Reported measurements

Experiment gives SrHg (cubic, Pm-3m, 2 atoms per cell) a volume of the unit cell of 60.33 Å³.

Experiments find that Gd2Mo2O7 (cubic pyrochlore, Fd-3m, Z = 8, powder, 300 K, X-ray diffraction) has a volume of the unit cell of 1114 Å³.

Experiment gives CoZrF6 (LiSbF6 type, R-3, hexagonal axes, 24 atoms per cell, 50 K, neutron powder diffraction) a volume of the unit cell of 361.8 Å³.

Experiments find that Na2HgO2 (I4/mmm, Z = 2, diffraction) has a volume of the unit cell of 154.9 Å³.

Experiment gives Hf6Cu7Zn16 (G phase, Mg6Cu16Si7 type, Fm-3m, 116 atoms per cell, nominal composition) a volume of the unit cell of 1732 Å³.

Experiment gives EuSe (Fm-3m, Z = 4) a volume of the unit cell of 238.3 Å³.

Experiment gives NbN (hexagonal epsilon, P63/mmc, Z = 4) a volume of the unit cell of 85.51 Å³.

Experiment gives CuAl2 (tetragonal, I4/mcm, Z = 4) a volume of the unit cell of 178.7 Å³.

Experiment gives AlAu4 (β', cP20, P213, Z = 4) a volume of the unit cell of 331.4 Å³.

Experiment gives Be3N2 (D5_3 (bixbyite type), Ia-3, Z = 16, diffraction) a volume of the unit cell of 541.3 Å³.

Experiments find that KN3 (body-centred tetragonal, I4/mcm, Z = 4) has a volume of the unit cell of 261.8 Å³.

Experiments find that BeO (bromellite, P63mc, 4 atoms per cell, single crystal, X-ray diffraction) has a volume of the unit cell of 27.12 Å³.

Experiment gives C2H8PO4N4F (Cc, 80 atoms per cell, 120 K, diffraction) a volume of the unit cell of 752 Å³.

Experiments find that AgLa3SiSe7 (hexagonal, P63, Z = 2) has a volume of the unit cell of 614.5 Å³.

Experiments find that Sr2CuWO6 (I4/m, Z = 2, powder XRD) has a volume of the unit cell of 248.1 Å³.

Experiments find that YbCdSn (hexagonal, P-62m, Z = 3, 300 K, powder XRD) has a volume of the unit cell of 233.7 Å³.